Computed values

As1 Cd1 Ge1 P1 [I2₁2₁2₁, no. 24]
functional: DFT-r2SCAN
electron band mass: 0.07 m₀

orthorhombic WO₃ [Pbcn, no. 60], (110) surface plane, terminated by WO over 2 O
functional: DFT-r2SCAN
surface energy σ: 0.5 J/m^2

Na2SeO4 [Fddd]
functional: DFT-r2SCAN
c-axis hole mass mh,c: 4.4 m₀
hole eff. mass (b direction): 6.1 m₀
mh* (∥ a): 14 m₀

VP2 [C2/m]
functional: r2SCAN+SOC
remark: The undoped crystal's own electrons and holes change the coefficient by 10 μV/K or more up to 10²¹ per cm³ at 300 K, up to 10²¹ at 600 K and up to 10²¹ at 900 K, and the second set's often at heavier doping and lower temperature too. Those values, of which some even have their sign reversed, hang on the overlap, and on giving electrons and holes the same relaxation time. r2SCAN can close a real gap. HSE06 gives these bands no gap
Seebeck coeff. (intrinsic, 3rd most conductive direction, 300 K): 76 uV/K
Seebeck coeff. (intrinsic, 3rd most conductive direction, 600 K): 75 uV/K
Seebeck coeff. (intrinsic, 3rd most conductive direction, 900 K): 70 uV/K

C2 Li1 O2 [C2/m, no. 12], biaxial ε∥ = +2%, (010) plane
functional: DFT-HSE06
lowest ω_opt(Γ) (< 0 if imaginary): 89.11 cm-1

Al1 Pt2 Y6 [Immm, no. 71]
functional: DFT-r2SCAN
reflectance at 450 nm: 48 %
reflectance at 550 nm: 52 %
reflectance at 633 nm: 55 %
reflectance at 650 nm: 56 %

Fe6 Ge5 [C2/m, no. 12]
functional: r2SCAN+DMFT at 600 K with a fixed double counting, paramagnetic
DMFT spectral gap in the paramagnetic state: 0.0 eV
equal-time local moment from DMFT: 2.059 μB
long-lived local magnetic moment (DMFT): 1.20 μB

Se2 Ta1 [R-3m, no. 166]
functional: HSE06+D3(BJ)
mean density of states in a window of roughly ±0.2 eV centred on EF: 0.410 states/eV per atom
average vF: 6.561 10⁵ m/s

Nb7 Ta5 [Cmmm, no. 65]
functional: DFT-r2SCAN
N_5d(EF) of Ta in states/(eV·Ta atom): 1.13
N_4d(EF) of Nb in states/(eV·Nb atom): 1.16

LaAl11 [I41/amd]
functional: DFT-r2SCAN
worst-axis ρ0λ: 14.4 ×10⁻¹⁶ Ω m²

Rb2NaIrCl6 [I4/m]
functional: DFT-HSE06
lowest ω_opt(Γ) (< 0 if imaginary): 24.74 cm-1

Co2 In9 K1 [P6/mmm, no. 191]
functional: DFT-r2SCAN
Im ε_inter at ħω = 0.5 eV: 24
Im ε_inter at ħω = 0.75 eV: 28
Im ε_inter at ħω = 1 eV: 43
Im ε_inter at ħω = 1.25 eV: 41
Im ε_inter at ħω = 1.5 eV: 45
Im ε_inter at ħω = 2 eV: 31

Cu1 F1 Se1 Sr1 [P4/nmm, no. 129], magnesium atom occupying a copper lattice site (Mg_Cu)
functional: r2SCAN with HSE06 band edges
no. of unpaired e⁻ (charge +1): 0.00
no. of unpaired e⁻ (charge 0): 1
no. of unpaired e⁻ (charge -1): 0.00

non-crystalline (Al₂O₃)₀.₅₅(MgO)₀.₄₅
functional: r2SCAN+rVV10
remark: a learned potential made the glass
harmonic vibrational heat capacity per unit mass at 100 K: 0.238 kJ/(kg K)
harmonic vibrational heat capacity per unit mass at 150 K: 0.421 kJ/(kg K)
harmonic vibrational heat capacity per unit mass at 200 K: 0.582 kJ/(kg K)
harmonic vibrational heat capacity per unit mass at 250 K: 0.712 kJ/(kg K)
harmonic vibrational heat capacity per unit mass at room temperature: 0.814 kJ/(kg K)
harmonic vibrational heat capacity per unit mass at 400 K: 0.952 kJ/(kg K)

B2 Mo1 O6 Sc1 [R-3, no. 148], temperature: 300
functional: DFT-r2SCAN
remark: without scattering by spins
lattice thermal conductivity along the most conductive direction at room temperature (BTE, r2SCAN): 22.72 W m⁻¹ K⁻¹
Tr(κL)/3 of the isotopically pure material at room temperature (BTE, r2SCAN functional): 21.84 W m⁻¹ K⁻¹
lattice contribution to the thermal conductivity along a at room temperature (Boltzmann transport, r2SCAN functional): 22.72 W m⁻¹ K⁻¹
phonon thermal conductivity along b at room temperature from r²SCAN Boltzmann transport calculations: 22.72 W m⁻¹ K⁻¹
c-axis κ_lat at room temperature from first-principles Boltzmann transport (r²SCAN): 17.71 W m⁻¹ K⁻¹

Cs2 Eu1 F6 Rb1 [P2₁/c, no. 14]
functional: DFT-r2SCAN
electric field gradient (EFG) Vzz at cesium nuclei: -4.17 ×10²¹ V/m²
quadrupole asymmetry parameter for cesium: 0.24
absolute value of the nuclear quadrupole coupling constant of cesium: 0.345 MHz
frequency of the uppermost Cs NQR line: 0.074 MHz
electric field gradient (EFG) Vzz at rubidium nuclei: 0.98 ×10²¹ V/m²
quadrupole asymmetry parameter for rubidium: 0.87

Rb2 Sb1 Sn1 [Pbcm, no. 57]
functional: r2SCAN+rVV10
Fermi-level density of states: 0.12 per eV per atom

Ca1 F12 Ta2 [R-3, no. 148]
functional: r2SCAN+rVV10
ΔEf: -3.7 eV atom⁻¹

GaCl3 [C2/m]
functional: DFT-PBEsol
ΔEf: -1.1 eV atom⁻¹
experiment: formation enthalpy -525 kJ/mol (298 K, thermochemical tables)

In2 Se1 Te2 [I4₁md, no. 109]
functional: r2SCAN and r2SCAN+rVV10
remark: signs depend on the cell's orientation
ionic Pockels tensor component r33^ion: -0.68 pm/V
ionic Pockels tensor component r13^ion: 0.62 pm/V
ionic Pockels tensor component r51^ion: -0.93 pm/V

NbV on amorphous ZrO2
functional: r2SCAN with HSE06 band edges
remark: a learned potential made the glass; doubtful
EF − Ev at the interface: 4.041 eV

Mn7 Os3 [P2₁, no. 4]
functional: DFT-r2SCAN
density ρ: 10.94 g/cm³
ΔE vs. competing phases: 7 meV/atom
cohesive energy Ec: 4.80 eV atom⁻¹
D(EF): 0.52 per eV per atom

Ge0.333Si2.667N4 [P63/m], random alloy
functional: DFT-HSE06
calculated SOC-corrected band gap: 5.63 eV
calculated smallest valence-to-conduction band separation at the same k-point: 5.83 eV

In1 Rh2 Si1 [P4/mmm, no. 123], lattice fixed to that of MgRh₂Si
functional: HSE12s
mean density of states in a window of roughly ±0.2 eV centred on EF: 0.304 states/eV per atom
average vF: 5.857 10⁵ m/s

F7 Kr1 Sb1 [P2₁/c, no. 14]
functional: r2SCAN+rVV10
electric field gradient (EFG) Vzz at antimony nuclei: 10.3 ×10²¹ V/m²
quadrupole asymmetry parameter for antimony: 0.11
absolute value of the nuclear quadrupole coupling constant of antimony: 136 MHz
frequency of the uppermost Sb NQR line: 40.6 MHz
electric field gradient (EFG) Vzz at krypton nuclei: 170 ×10²¹ V/m²
quadrupole asymmetry parameter for krypton: 0.01

filled skutterudite CeRu₄P₁₂
functional: DFT-PBEsol
ΔEf: -0.8 eV atom⁻¹

Cu1 Mn1 Pt6 [Fm-3m, no. 225]
functional: r2SCAN+SOC
Pt orbital moment for magnetization along the a axis: -0.012 μB

Mg7 Sr6 [R-3m, no. 166]
functional: DFT-r2SCAN
reflectance at 450 nm: 63 %
reflectance at 550 nm: 71 %
reflectance at 633 nm: 78 %
reflectance at 650 nm: 79 %

film of Sr₀.₆Hf₀.₄O₁.₄ on 4H-SiC
functional: r2SCAN with hybrid band edges
remark: a learned potential made the glass; this method failed a lab check: barrier for electrons
conduction band offset of Sr₀.₆Hf₀.₄O₁.₄ with respect to 4H-SiC: 0.008 eV

BaLaMg2Rh [P4/mmm]
functional: DFT-r2SCAN
Im ε_inter at ħω = 3 eV: 11
Im ε_inter at ħω = 5 eV: 4.9

Ca2 Ga2 O5 [Ima2, no. 46]
functional: DFT-r2SCAN
slope of ω(P) for the highest-energy phonon: 6.9 cm-1/GPa
mode Grüneisen parameter of the highest-frequency phonon: 1.33
minimum mode Grüneisen parameter γ_min (ω ≥ 50 cm-1): 0.79
incompressibility: 145 GPa

Cl4 Hg1 Ti2 [C2/m, no. 12], 2 GPa
functional: rVV10
calculated minimum direct band gap: 0.262 eV